Simulation summary

According to r²SCAN, DyThN2 (R-3m) has a formation energy of -1.83 eV/atom. According to r²SCAN, Li4NiFe3O8 (C2) has a formation energy of -1.79 eV/atom. According to GGA-PBE, fluorite-type LaH2 (Fm-3m, cubic) (+2% biaxial strain in the (001) plane) has a lowest ω_opt(Γ) (< 0 if imaginary) of 770.4 cm^-1. According to r2SCAN+rVV10, cubic La3Sb (Pm-3m, cubic) has a ρ_calc of 7.28 g/cm3, an E_coh per atom of 4.62 eV/atom and a total density of states (TDOS) at E_F of 1.11 per eV per atom. At the r²SCAN level, monoclinic La2NBrCl2 (C2/m, monoclinic) shows a dω/dP of the highest-frequency Γ-point mode of 7.06 cm⁻¹ per GPa, a mode Grüneisen parameter γ_i for the highest zone-centre optical mode of 0.57, a Raman pressure coefficient ∂ω/∂p (highest-frequency Raman line) of 7.06 cm⁻¹ per GPa, a minimum Grüneisen parameter of zone-center modes above 50 cm⁻¹ of 0.34, a hydrostatic bulk modulus of 44 GPa and an ω_max(Γ) without LO-TO splitting of 549 cm^-1. At the r²SCAN level, tetragonal BaAl2Te4 (P4/nbm, tetragonal) shows an optical dielectric constant of 6.19. At the r²SCAN level, ScMgOsSn (F-43m) shows a V/N of 18.1 Å3/atom. At the r²SCAN level, tetragonal Rb3Pb2F11 (I4/mmm, tetragonal) shows a formation energy of -2.52 eV/atom. According to RPBE against the same mixture, trigonal Pd3ZnIn2 (P-3m1, trigonal) (compare: mixture) has a RPBE formation energy with respect to the mixture of competing phases of 25 meV per atom. At the PBE+U level, tetragonal CsK2MnF5 (P4/mbm, tetragonal) shows a formation energy of -2.88 eV/atom. In the lab, unstrained Si3N4 (P63/m) shows a static permittivity of 7.9 (ceramic, hot-pressed, at 10 GHz). According to GGA-PBEsol, beta-Si3N4 (-2.4% biaxial strain in the (0001) plane, other dimensions held) has a static ε_r of 8.2. At the HSE level, orthorhombic K3Ba2SrBi3 (Imm2, orthorhombic) shows a computed E_g^dir of 1.33 eV. Experiment gives PbF4 (I4/mmm) a volume of 14.48 Å³/atom (diffraction). At the r2SCAN+rVV10 level, rhombohedral PbF4 (R-3c, rhombohedral) shows a V/N of 15.9 Å3/atom. According to r2SCAN+rVV10, monoclinic KVO2(OH) (Pm, monoclinic) has a ρ_calc of 3.83 g/cm3, a decomposition energy (negative if stable) of 159 meV per atom, an E_coh per atom of 4.83 eV/atom and a total density of states (TDOS) at E_F of 0.16 per eV per atom. At the r²SCAN level, tetragonal Ac2V2O3Te2 (I4/mmm, tetragonal) shows a site magnetic moment (max.) of 2.03 Bohr magnetons, a J_s of 0.00 T and an energy of the lowest non-ferromagnetic order relative to the ferromagnetic state of -303 meV per magnetic atom. At the r2SCAN level, a crystal of WSe2 grown at anion share 0.6 and a temperature of 1100 °C, with niobium doping of 10^20.7 per cm³ shows a log₁₀ of the hole density in cm⁻³ of 20.70, an acceptor level E_A of 0.0823 eV and a dopant supersaturation of -0.265 eV. According to PBE0@PBE, the (110) surface of MgZnO2 (P4/mmm) (4.3 Å film) has a conduction band minimum below the vacuum level of 2.84 eV. In experiments on InP (F-43m) at ambient pressure, the volume is 25.27 Å³/atom (diffraction). At the rSCAN level, zinc-blende InP (at 2 GPa) shows a V/N of 25.0 Å3/atom. According to PBE+U, monoclinic FeCrSiO5 (C2/c, monoclinic) has a ρ_calc of 3.94 g/cm3. According to GGA-PBEsol, trigonal AgCuIn3 (P3m1, trigonal) has an average DOS within approximately ±0.2 eV of the Fermi level of 0.360 states/eV per atom, an unscreened plasma energy averaged over polarisation directions of 7.250 eV, a Drude ħω_p (ab-plane component) of 7.180 eV, a c-axis Drude plasma frequency of 7.389 eV, a ρ_0λ averaged over transport directions of 10.71 10⁻¹⁶ Ω m² and a basal-plane ρλ of 11.11 10⁻¹⁶ Ω m². At the PET-OMat-S (machine-learned potential) level, Ti3CdC (Pm-3m) shows a V/N of 15.3 Å3/atom. According to r2SCAN+rVV10, half-Heusler LiMgBi has a ρ_calc of 5.21 g/cm3, a decomposition energy (negative if stable) of 179 meV per atom and an E_coh per atom of 2.34 eV/atom. At the r²SCAN level, orthorhombic Ti2ZnAl3 (Cmmm, orthorhombic) shows a formation energy of -0.43 eV/atom. At the r²SCAN level, monoclinic KTlCl4 (P2_1/c, monoclinic) shows a formation energy of -1.34 eV/atom.